What is the electron affinity of radon? It is zero or negative, since the atom doesn't bind an extra electron.

Zirconium's electron affinity is 42 kJ/mol.

Iridium's electron affinity is 151 kJ/mol.

The electron affinity of krypton is not positive, as its atom forms no stable anion.